First-principles data

monoclinic ordered PbSi₀.₅Ge₁.₅ (Cm, no. 8), at 6 GPa / PET-OMat-S (machine-learned potential) (remark: without LO-TO splitting) / highest phonon wavenumber at q = 0 (without LO–TO splitting) 397 cm-1
orthorhombic CrO₄Pd (Cmmm, no. 65) / r2SCAN+U (remark: without LO-TO splitting) / highest phonon wavenumber at q = 0 (without LO–TO splitting) 736 cm-1
trigonal Cl₆LiTcTl (P3̄1c, no. 163) / r2SCAN+rVV10 (remark: without LO-TO splitting) / highest phonon wavenumber at q = 0 (without LO–TO splitting) 373 cm-1
Al5As2P3 (R3m), -0.75% biaxial strain in the (0001) plane / DFT-r2SCAN (remark: without LO-TO splitting) / highest phonon wavenumber at q = 0 (without LO–TO splitting) 467 cm-1
CdZnTe2 (Pmc21) / DFT-r2SCAN (remark: without LO-TO splitting) / highest phonon wavenumber at q = 0 (without LO–TO splitting) 176 cm-1
TiNbVN3 (Cm) / DFT-PBEsol (remark: without LO-TO splitting) / highest phonon wavenumber at q = 0 (without LO–TO splitting) 661 cm-1
tetragonal Co₂RuV (P4/mmm, no. 123) / SOGGA (remark: without LO-TO splitting) / highest phonon wavenumber at q = 0 (without LO–TO splitting) 253 cm-1
CdZn5S4Se2 (P3m1), +2.25% shear strain between [11-20] and [1-100] / Stillinger-Weber (force field) (remark: without LO-TO splitting) / highest phonon wavenumber at q = 0 (without LO–TO splitting) 458 cm-1
rhombohedral AgBi₂O₆Ru (R3, no. 146) / SevenNet-l3i5 (machine-learned potential) (remark: without LO-TO splitting) / highest phonon wavenumber at q = 0 (without LO–TO splitting) 532 cm-1
wurtzite TeZn (P6₃mc, no. 186), +3% biaxial strain in the (11-20) plane / MACE-MPA-0 (machine-learned potential) (remark: without LO-TO splitting) / highest phonon wavenumber at q = 0 (without LO–TO splitting) 158 cm-1 [measured: unstrained TeZn (zinc blende, F-43m): highest zone-centre phonon = 177 cm⁻¹ (single crystal, 300 K, off-resonance Raman)]
orthorhombic C₆H₁₀N₂O₄ (Ibam, no. 72), at 4.5 GPa / CHGNet 0.3.0+D3(BJ) (machine-learned potential) (remark: without LO-TO splitting) / highest phonon wavenumber at q = 0 (without LO–TO splitting) 3094 cm-1
orthorhombic Co₂La₂LiMgSi₄ (C222, no. 21) / PET-OMat-S (machine-learned potential) (remark: without LO-TO splitting) / highest phonon wavenumber at q = 0 (without LO–TO splitting) 491 cm-1
tetragonal HfOSc₂W (P4/mmm, no. 123) / CHGNet 0.3.0 (machine-learned potential) (remark: without LO-TO splitting) / highest phonon wavenumber at q = 0 (without LO–TO splitting) 259 cm-1
orthorhombic BGa₃NP₃ (Amm2, no. 38) / DFT-PBEsol (remark: without LO-TO splitting) / highest phonon wavenumber at q = 0 (without LO–TO splitting) 734 cm-1
TaWNb2Si4As4 (I4mm) / PET-OMat-S (machine-learned potential) (remark: without LO-TO splitting) / highest phonon wavenumber at q = 0 (without LO–TO splitting) 460 cm-1
trigonal ordered K₀.₅Na₀.₅ZnSb (P3̄m1, no. 164) / PET-OMat-S (machine-learned potential) (remark: without LO-TO splitting) / highest phonon wavenumber at q = 0 (without LO–TO splitting) 195 cm-1
monoclinic CuFe₂O₁₄P₄ (P2₁/c, no. 14) / r2SCAN+U (remark: without LO-TO splitting) / highest phonon wavenumber at q = 0 (without LO–TO splitting) 1301 cm-1
BaSrMnSe3 (Pnma) / r2SCAN+rVV10 (remark: without LO-TO splitting) / highest phonon wavenumber at q = 0 (without LO–TO splitting) 236 cm-1
cubic Mg₆O₈Ti (Fm3̄m, no. 225), +2% uniaxial strain along [001], other dimensions held / DFT-r2SCAN (remark: without LO-TO splitting) / highest phonon wavenumber at q = 0 (without LO–TO splitting) 665 cm-1
alpha-SrSiO3 (C2/c) / DFT-r2SCAN (remark: without LO-TO splitting) / highest phonon wavenumber at q = 0 (without LO–TO splitting) 1148 cm-1
Sc3Zr (Pm-3m) / DFT-r2SCAN (remark: without LO-TO splitting) / highest phonon wavenumber at q = 0 (without LO–TO splitting) 209 cm-1
rhombohedral K₃S₃SbSe (R3c, no. 161) / r2SCAN+rVV10 (remark: without LO-TO splitting) / highest phonon wavenumber at q = 0 (without LO–TO splitting) 370 cm-1
orthorhombic Mn₂N (Pnnm, no. 58) / DFT-PBEsol (remark: without LO-TO splitting) / highest phonon wavenumber at q = 0 (without LO–TO splitting) 580 cm-1
VRu2Zn (P4/mmm), at 16 GPa / DFT-PBEsol (remark: without LO-TO splitting) / highest phonon wavenumber at q = 0 (without LO–TO splitting) 283 cm-1